- Al1 Au1 Se2 (space group I4̄2d): mBEEF average electron effective mass 0.10 mₑ
- C2 Nb2 Ti1 (011̄5) surface (space group R3̄m): DFT-r2SCAN work function 4.3 eV
- Cu1 Hf1 Pd1 (110) surface (space group I4mm), 9.5 Å slab: DFT-r2SCAN calculated bandgap energy 0.0 eV
- Ag1 Mg5 (space group P6̄2m): DFT-r2SCAN E_form -0.1 eV per atom
- B12 Gd1 Ra1 (space group P4/mmm): DFT-r2SCAN calculated bandgap energy 0.0 eV
- C7H5Br2NO2 (space group P-1), +2% uniaxial strain along [010]: HSE06+D3(BJ) calculated minimum vertical band gap 3.770 eV, directionally averaged hole effective mass (harmonic mean) 2.537 mₑ
- Ag1 Ca2 F8 Ga1 (space group Cmmm): DFT-r2SCAN modulus of rigidity 20.3 GPa, modulus of elasticity 55.7 GPa, Poisson's ratio ν 0.38, ρ 3.87 g/cm^3, bulk modulus B 74.3 GPa, universal anisotropy index A^U 4.2
- fcc VH₂, spin polarisation off: DFT-r2SCAN volume per atom 6 Å3/atom; vs measured: VH2 (Fm-3m): volume 6.49 Å³/atom (diffraction)
- MgZn2-type UNi₂: DFT-r2SCAN largest sphere-integrated spin magnetic moment 1.54 Bohr magnetons, energy difference E_non-AM − EAM between the most stable non-altermagnetic and altermagnetic orders -22 meV per magnetic atom
- hexagonal BN, magnesium–vacancy defect pair (Mg_B–Vac_N): DFT-r2SCAN association energy (energy cost of separating the pair) for Mg_B× + Vac_N• → (Mg_B–Vac_N)• 3.61 eV, association energy (energy cost of separating the pair) for Mg_B′ + Vac_N• → (Mg_B–Vac_N)× 4.62 eV, association energy (energy cost of separating the pair) for Mg_B′ + Vac_N× → (Mg_B–Vac_N)′ 3.64 eV, association energy (energy cost of separating the pair) for Mg_B′ + Vac_N′ → (Mg_B–Vac_N)′′ 2.53 eV
- Ga2 P4 Sn1 Zn1 (space group I4̄), temperature: 300: DFT-r2SCAN LTC in the direction of easiest heat flow at room temperature from the phonon Boltzmann equation at the r2SCAN level 48.55 W m⁻¹ K⁻¹, κL (avg., isotopically pure, 300 K, r2SCAN-BTE) 54.16 W m⁻¹ K⁻¹, τ_4ph⁻¹/τ_tot⁻¹ for heat-carrying modes (r2SCAN-BTE, T = 300 K) 11.6 %, mean free path above which phonons carry half of the heat at room temperature (Boltzmann transport, r²SCAN) 499.9 nm, phononic thermal conductivity κph parallel to the crystallographic a axis at room temperature from the BTE at the r2SCAN level 48.55 W m⁻¹ K⁻¹, κL along b at room temperature (r2SCAN, phonon BTE) 48.55 W m⁻¹ K⁻¹
- Mn3 O8 Pd1 (space group R3̄m): r²SCAN+U+rVV10 Curie–Weiss θ 61 K
- LiYF4 (space group I41/a), at 300 K: DFT-r2SCAN lattice thermal conductivity along the a axis within a single 100 nm grain 3.6 W m⁻¹ K⁻¹, intragrain lattice thermal conductivity along b for a grain size of 100 nm 3.6 W m⁻¹ K⁻¹, phonon thermal conductivity in the c direction inside one 100 nm grain 4.9 W m⁻¹ K⁻¹
- As1 Pd6 Sn2 (space group P6̄2m): PBEsol with spin–orbit coupling electrical resistivity at 300 K 18 μΩ-cm
- Ga1 In2 Mg5 (space group C2/m), neutral magnesium self-interstitial, 32-atom host supercell: DFT-r2SCAN D(E) averaged from about 0.4 eV below to about 0.4 eV above EF 0.326 states/eV per atom
- NbNi₃/H-terminated diamond(110) stack: r²SCAN with HSE06 band edges (remark: this method failed its lab check) Ec − EF at the interface 4.36 eV, EF − Ev at the interface 0.93 eV
- γ-Ca₂SiO₄, calcium vacancy defect, Wyckoff position 4a (0, 0, 0): DFT-HSE06 no-phonon line energy for electron trapping by the defect in charge state -1 4.40 eV, relaxation energy for electron capture in charge state -1 1.30 eV, average phonon energy for electron capture in charge state -1 69 meV, Huang–Rhys factor S (lower bound, electron capture, q = -1) 18.7, classical electron capture barrier for charge state -1 1.86 eV, emission peak energy for radiative electron capture in charge state -1 3.10 eV
- K2 N2 Se1 (space group C2/c): DFT-HSE06 calculated minimum direct energy gap 2.86 eV, calculated band gap in the presence of spin-orbit coupling 2.70 eV
- hexagonal La₂O₃, titanium substitutional on lanthanum: r²SCAN with HSE06 band edges trap level Et − Ev (-2/-3) 5.15 eV
- Ag2GeO3 (space group P212121), Cl on O's site, site 4a at 0.15 0.92 0.96, in equilibrium with the phases into which the crystal would decompose: r²SCAN with HSE06 band edges (remark: further charges may be stable) formation energy in the 0 charge state with the Fermi level at the valence band maximum 2.40 eV
- film of BeO(101̄0) on InS(010): r²SCAN+rVV10 work of separation per unit area 0.97 J/m^2, shortest film–substrate distance 2.18 angstrom, interface dipole barrier -1.48 eV
- Mn1 N1 Ni2 Pd1 (space group P4/mmm): DFT-r2SCAN interband contribution to ε2 at 0.5 eV 38, interband contribution to ε2 at 0.75 eV 28, interband contribution to ε2 at 1 eV 24, interband contribution to ε2 at 1.25 eV 19, interband contribution to ε2 at 1.5 eV 21, interband contribution to ε2 at 2 eV 15
- tetragonal antiperovskite Li₂HOCl: optB88-vdW average electron effective mass 0.49 mₑ
- ordered W₀.₅Mo₀.₅Se₂ (space group P6̄m2): r²SCAN+rVV10 with HSE06 band edges (remark: only lower bounds) p-type doping limit above the VBM -1.64 eV, n-type pinning energy below the conduction band minimum -1.01 eV
- Au1 Ba1 Cu2 (space group R3̄m): DFT-PBEsol elastic stiffness c13 23.52 GPa, elastic stiffness c33 80.83 GPa, elastic stiffness c44 9.27 GPa, Poisson's ratio (Voigt–Reuss–Hill average) 0.371, aggregate compressional wave velocity VP 3.130 km s⁻¹, polycrystalline transverse sound velocity 1.416 km s⁻¹
- B2 Ba2 Cd1 O6 (space group C2/m): DFT-r2SCAN elastic stiffness C46 6.5 GPa
- amorphous Co68Si20B12: DFT-r2SCAN (remark: a learned potential made the glass; some cells are partly ordered) harmonic specific heat at 500 K 0.501 J g⁻¹ K⁻¹, harmonic specific heat at 600 K 0.509 J g⁻¹ K⁻¹
- Au4 P8 Si1 (space group I4₁/a): DFT-r2SCAN conduction-band effective mass parallel to the ab plane 0.35 mₑ, electron m* (∥ c) 0.38 mₑ
- Al1 Fe1 (001) surface (space group P4/mmm), Al termination above Fe: DFT-r2SCAN work function 3.4 eV
- HfAu (space group P4/nmm): DFT-r2SCAN pressure coefficient of the highest-frequency mode 1.6 cm-1/GPa, Grüneisen parameter γi of the highest-wavenumber mode 1.40, minimum of −∂ln ωi/∂ln V over modes with ωi ≥ 50 cm-1 1.4, volumetric elastic modulus 152 GPa
- InCr(BO3)2 (space group R-3), at 600 K: r²SCAN+U lattice thermal conductivity along the a axis within a single 100 nm grain 6.9 W m⁻¹ K⁻¹, intragrain lattice thermal conductivity along b for a grain size of 100 nm 6.9 W m⁻¹ K⁻¹, phonon thermal conductivity in the c direction inside one 100 nm grain 4.9 W m⁻¹ K⁻¹
- Ag2 Ca1 In1 (101̄0) surface (space group P6₃/mmc), 4.1 Å slab: DFT-r2SCAN surface formation energy 1.0 J/m^2